First-principles data

[r2SCAN meta-GGA] ordered Cr3Ga0.5Al0.5 [Pm-3]: convex hull distance ΔE_hull = 106 meV per atom, cohesion energy = 3.42 eV per atom, electronic density of states at the Fermi level N(EF) = 0.38 per eV per atom, band value of the electronic specific heat coefficient = 3.56 mJ/(mol K²), density ρ = 5.88 g/cm3
[r2SCAN+rVV10] Rb2MnS2 [Ibam]: S_vib(50 K) = 32.5 J/(mol K), S_vib(100 K) = 81.0 J/(mol K), S_vib(200 K) = 150.5 J/(mol K), S_vib(298 K) = 196.5 J/(mol K), S_vib(600 K) = 281.5 J/(mol K), S_vib(1000 K) = 344.5 J/(mol K)
[r2SCAN meta-GGA] IrZnIn [Pmmm]: convex hull distance ΔE_hull = 9 meV per atom, cohesion energy = 3.95 eV per atom, electronic density of states at the Fermi level N(EF) = 0.27 per eV per atom, band value of the electronic specific heat coefficient = 1.92 mJ/(mol K²), density ρ = 10.86 g/cm3, spin-orbit-corrected formation energy per atom = -0.267 eV per atom
[r2SCAN meta-GGA] Zr2Ni9Cu [P4/mmm]: convex hull distance ΔE_hull = 83 meV per atom, cohesion energy = 5.00 eV per atom, electronic density of states at the Fermi level N(EF) = 0.53 per eV per atom, band value of the electronic specific heat coefficient = 14.9 mJ/(mol K²), density ρ = 8.83 g/cm3
[r2SCAN meta-GGA] Y2CoPdC [P4/mmm]: convex hull distance ΔE_hull = 21 meV per atom, cohesion energy = 5.51 eV per atom, electronic density of states at the Fermi level N(EF) = 0.33 per eV per atom, band value of the electronic specific heat coefficient = 3.95 mJ/(mol K²), density ρ = 6.65 g/cm3
[r2SCAN meta-GGA] FeZn3 [Pm-3m]: convex hull distance ΔE_hull = 2 meV per atom, cohesion energy = 2.29 eV per atom, electronic density of states at the Fermi level N(EF) = 0.35 per eV per atom, band value of the electronic specific heat coefficient = 3.28 mJ/(mol K²), density ρ = 8.04 g/cm3
[PBEsol+DMFT] HfV3CN3 [Amm2], on the lattice of HfNb3CN3: Sommerfeld constant = 12.128 mJ/(mol K²)
[r2SCAN meta-GGA] BaCuAs2 [Cmcm]: convex hull distance ΔE_hull = 20 meV per atom, cohesion energy = 3.66 eV per atom, electronic density of states at the Fermi level N(EF) = 0.28 per eV per atom, band value of the electronic specific heat coefficient = 2.64 mJ/(mol K²), density ρ = 6.37 g/cm3
[r2SCAN+U] NaMn3V4O12 [C2/m]: convex hull distance ΔE_hull = 40 meV per atom, electronic density of states at the Fermi level N(EF) = 0.10 per eV per atom, band value of the electronic specific heat coefficient = 4.8 mJ/(mol K²), density ρ = 4.87 g/cm3
[r2SCAN meta-GGA] Ca3Pd4Al4 [Immm]: convex hull distance ΔE_hull = 46 meV per atom, cohesion energy = 4.12 eV per atom, electronic density of states at the Fermi level N(EF) = 0.39 per eV per atom, band value of the electronic specific heat coefficient = 10.2 mJ/(mol K²), density ρ = 5.09 g/cm3
[r2SCAN meta-GGA] ZrTi4N6 [Cmcm]: convex hull distance ΔE_hull = 0.0 meV per atom, cohesion energy = 6.66 eV per atom, electronic density of states at the Fermi level N(EF) = 0.35 per eV per atom, band value of the electronic specific heat coefficient = 9.0 mJ/(mol K²), density ρ = 5.48 g/cm3
[r2SCAN meta-GGA] Ti3V2Mn3 [Immm]: convex hull distance ΔE_hull = 45 meV per atom, cohesion energy = 4.24 eV per atom, electronic density of states at the Fermi level N(EF) = 0.77 per eV per atom, band value of the electronic specific heat coefficient = 14.56 mJ/(mol K²), density ρ = 6.25 g/cm3
[r2SCAN meta-GGA] Ba2HfO4 [I4/mmm]: constant-volume heat capacity at 50 K = 42.0 J/(mol K), constant-volume heat capacity at 100 K = 86.8 J/(mol K), constant-volume heat capacity at 200 K = 130.9 J/(mol K), constant-volume heat capacity at 298 K = 149.8 J/(mol K), constant-volume heat capacity at 600 K = 167.3 J/(mol K), constant-volume heat capacity at 1000 K = 171.5 J/(mol K)
[r2SCAN meta-GGA] CaCu6In6 [Immm]: convex hull distance ΔE_hull = 15 meV per atom, cohesion energy = 3.22 eV per atom, electronic density of states at the Fermi level N(EF) = 0.30 per eV per atom, band value of the electronic specific heat coefficient = 9.1 mJ/(mol K²), density ρ = 8.09 g/cm3
[PBEsol+DMFT] VPt [Pm-3m]: Sommerfeld constant = 30.42 mJ/(mol K²)
[PBEsol+DMFT] FeCoSb4 [P2/m], (110)-oriented surface, 8.4 Å thick film: Sommerfeld constant = 17.118 mJ/(mol K²)
[r2SCAN meta-GGA] Ti4IrN2 [Cmcm]: convex hull distance ΔE_hull = 43 meV per atom, cohesion energy = 6.52 eV per atom, electronic density of states at the Fermi level N(EF) = 0.39 per eV per atom, band value of the electronic specific heat coefficient = 6.37 mJ/(mol K²), density ρ = 7.90 g/cm3, spin-orbit-corrected formation energy per atom = -1.455 eV per atom
[r2SCAN meta-GGA] AgV2S4 [C2/m]: convex hull distance ΔE_hull = 21 meV per atom, cohesion energy = 4.34 eV per atom, electronic density of states at the Fermi level N(EF) = 0.37 per eV per atom, band value of the electronic specific heat coefficient = 6.16 mJ/(mol K²), density ρ = 4.40 g/cm3
[r2SCAN meta-GGA] Sc4RuGa12 [Im-3m]: convex hull distance ΔE_hull = 19 meV per atom, cohesion energy = 3.85 eV per atom, electronic density of states at the Fermi level N(EF) = 0.41 per eV per atom, band value of the electronic specific heat coefficient = 16.5 mJ/(mol K²), density ρ = 6.45 g/cm3
[r2SCAN+rVV10] a-As21Ge15Se15Te49 (remark: a learned potential made the glass): vibrational entropy at 300 K = 5.47 k_B per atom, zero-point energy per atom = 22.3 meV per atom
[r2SCAN meta-GGA] CrMn2Ni9 [P4/mmm]: convex hull distance ΔE_hull = 10 meV per atom, cohesion energy = 4.44 eV per atom, electronic density of states at the Fermi level N(EF) = 0.56 per eV per atom, band value of the electronic specific heat coefficient = 15.7 mJ/(mol K²), density ρ = 8.61 g/cm3
[r2SCAN meta-GGA] Zn8GaAl2 [C2/m]: convex hull distance ΔE_hull = 46 meV per atom, cohesion energy = 1.94 eV per atom, electronic density of states at the Fermi level N(EF) = 0.28 per eV per atom, band value of the electronic specific heat coefficient = 7.3 mJ/(mol K²), density ρ = 6.52 g/cm3
[PET-OMAD-S (machine-learned potential)] ordered YAs0.75Sb0.25 [Cmmm]: lowest ω_opt(Γ) (< 0 if imaginary) = 78.72 cm-1, mean linear thermal expansivity at 300 K = 11.70 ×10⁻⁶ K⁻¹, mean Gruneisen parameter ⟨γ⟩ (300 K) = 1.595, molar heat capacity at constant pressure and 300 K = 48.62 J/(mol K), entropy at 298.15 K = 71.44 J/(mol K)
[PBEsol+DMFT] Pt2NiAg [P4/mmm], (110)-oriented surface, 7.7 Å thick film: Sommerfeld constant = 34.912 mJ/(mol K²)
[r2SCAN+rVV10] La4Te3 [C2/m]: convex hull distance ΔE_hull = 74 meV per atom, cohesion energy = 5.00 eV per atom, electronic density of states at the Fermi level N(EF) = 0.63 per eV per atom, band value of the electronic specific heat coefficient = 10.43 mJ/(mol K²), density ρ = 6.25 g/cm3, spin-orbit-corrected formation energy per atom = -1.503 eV per atom
[r2SCAN meta-GGA] Y2Pt4GaSn3 [P-4m2]: convex hull distance ΔE_hull = 109 meV per atom, cohesion energy = 5.23 eV per atom, electronic density of states at the Fermi level N(EF) = 0.47 per eV per atom, band value of the electronic specific heat coefficient = 11.1 mJ/(mol K²), density ρ = 10.99 g/cm3, spin-orbit-corrected formation energy per atom = -0.846 eV per atom
[r2SCAN, harmonic, at constant volume] cubic BaNbO3: molar heat capacity at constant volume at 298 K (harmonic, r²SCAN) = 101.5 J/(mol K)
[r2SCAN, quasi-harmonic to first order, at constant pressure, with the electrons' part, if any] AlRhO3 [P63/mmc]: r2SCAN-calculated heat capacity Cp at 300 K = 83.0 J/(mol K)
[r2SCAN meta-GGA] ZrTi2Pd3 [P4/mmm]: convex hull distance ΔE_hull = 84 meV per atom, cohesion energy = 5.10 eV per atom, electronic density of states at the Fermi level N(EF) = 0.83 per eV per atom, band value of the electronic specific heat coefficient = 11.70 mJ/(mol K²), density ρ = 8.59 g/cm3
[r2SCAN+rVV10] ZrTe2 [C2/m]: convex hull distance ΔE_hull = 75 meV per atom, cohesion energy = 4.65 eV per atom, electronic density of states at the Fermi level N(EF) = 0.28 per eV per atom, band value of the electronic specific heat coefficient = 1.98 mJ/(mol K²), density ρ = 7.19 g/cm3, spin-orbit-corrected formation energy per atom = -0.977 eV per atom [lab value: ZrTe2 (P-3m1): cohesive energy 4.58 eV per atom (heats of formation), density 6.38 g/cm³, formation enthalpy -294.1 kJ/mol (powder, 298.15 K, fluorine combustion calorimetry)]
[r2SCAN meta-GGA] B33 HfNi: convex hull distance ΔE_hull = 0.0 meV per atom, cohesion energy = 6.01 eV per atom, electronic density of states at the Fermi level N(EF) = 0.56 per eV per atom, band value of the electronic specific heat coefficient = 2.64 mJ/(mol K²), density ρ = 12.32 g/cm3, spin-orbit-corrected formation energy per atom = -0.509 eV per atom [lab value: formation enthalpy -96.6 kJ/mol, or -0.5006 eV/atom (298 K, direct synthesis calorimetry)]
[r2SCAN+U] ilmenite NiTiO3 [R-3]: constant-volume heat capacity at 50 K = 7.0 J/(mol K), constant-volume heat capacity at 100 K = 30.5 J/(mol K), constant-volume heat capacity at 200 K = 72.0 J/(mol K), constant-volume heat capacity at 298 K = 93.5 J/(mol K), constant-volume heat capacity at 600 K = 115.0 J/(mol K), constant-volume heat capacity at 1000 K = 121.0 J/(mol K) [lab value: heat capacity 99.25 J/(mol K) (298 K)]